DFT results

According to r2SCAN, Sn-119 Mossbauer data on YSn3 in Cmcm has a mean isomer shift against CaSnO3 or SnO2 of 2.19 mm/s.
At the r2SCAN+U+rVV10 level, Fe7Sb10O18Br8 in P-1 (remark: the magnetic order is undecided) shows a largest atomic moment of 3.43 μB, a magnetisation of 0.17 T and a lead of parallel spins over the best other order of -3 meV per magnetic atom.
At the r2SCAN shifted to the HSE06 gap level, barium hexafluorostannate in Fm-3m shows a refractive index at long wavelengths of 1.34, an electronic permittivity of 1.79, a refractive index at 589 nm of 1.34, a Abbe number of 86, an onset of direct absorption at 1 per μm of 8.74 eV and a calculated onset above band gap of 0.58 eV.
According to PBEsol, Ti5In4Ga in P4/mmm ([110] axis strained uniaxially by +3%) has a volume of 17.9 Å³ per atom.
At the r2SCAN+rVV10 level, platinum diantimonide in Pnnm (spin-unpolarized) shows a formation energy of -0.51 eV per atom. In experiments on PtSb2 (Pa-3), the formation enthalpy is -159.6 kJ/mol (powder, high-temperature direct synthesis calorimetry).
According to r2SCAN, InGaMoO6 in P42nm has a quadrupole coupling size (Ga) of 5.69 MHz, a highest NQR line (Ga) of 3.02 MHz, a field gradient Vzz (Mo) of 1.67 ×10²¹ V/m², a field gradient's asymmetry (Mo) of 0.59, a quadrupole coupling size (Mo) of 0.889 MHz and a highest NQR line (Mo) of 0.252 MHz.
At the r2SCAN+SOC level, n-type carriers in La3Cu3Sb4 in I-43d (remark: The undoped crystal's own electrons and holes change the coefficient by 10 μV/K or more up to 10¹⁹ per cm³ at 600 K and up to 10¹⁹ at 900 K, and the second set's often at heavier doping and lower temperature too. Those values hang on the gap, and on giving electrons and holes the same relaxation time. r2SCAN usually makes a gap too narrow. HSE06 gives these bands a gap of 0.40 eV) shows a Seebeck coefficient at 300 K (doping 1e+18 per cm³) of -384 μV/K, a Seebeck coefficient at 300 K (doping 1e+19 per cm³) of -197 μV/K, a Seebeck coefficient at 300 K (doping 1e+20 per cm³) of -64 μV/K and a Seebeck coefficient at 300 K (doping 1e+21 per cm³) of -30 μV/K.
According to r2SCAN+SOC, n-type carriers in RhSbP in P21/c (remark: The undoped crystal's own electrons and holes change the coefficient by 10 μV/K or more up to 10¹⁹ per cm³ at 600 K and up to 10²⁰ at 900 K, and the second set's often at heavier doping and lower temperature too. Those values, of which some even have their sign reversed, hang on the gap, and on giving electrons and holes the same relaxation time. r2SCAN usually makes a gap too narrow. HSE06 gives these bands a gap of 0.71 eV) has a Seebeck coefficient at 600 K (doping 1e+18 per cm³) of -134 μV/K, a Seebeck coefficient at 600 K (doping 1e+19 per cm³) of -483 μV/K, a Seebeck coefficient at 600 K (doping 1e+20 per cm³) of -311 μV/K and a Seebeck coefficient at 600 K (doping 1e+21 per cm³) of -147 μV/K.
At the HSE12s level, Mn2CoZn in P4mm (remark: doubtful) shows a lowest optical phonon at the zone centre (negative if imaginary) of 138.7 cm⁻¹.
According to r2SCAN+U+rVV10, PbCuAsO4 in P2/c has a net magnetic moment of 0.00 μB per atom.
According to r2SCAN+SOC, NaScAt4 in P2/m has a valence spin splitting of 0.00 meV, a valence spin splitting coefficient α of 0.00 eV Å, a conduction spin splitting of 0.00 meV and a conduction spin splitting coefficient α of 0.00 eV Å.
At the r2SCAN+rVV10 level, Cs4Y3USe8 in R-3m shows an energy above hull of 6 meV/atom, a cohesive energy of 4.67 eV/atom, a density of 5.33 g/cm³ and a formation energy with spin-orbit coupling of -1.929 eV/atom.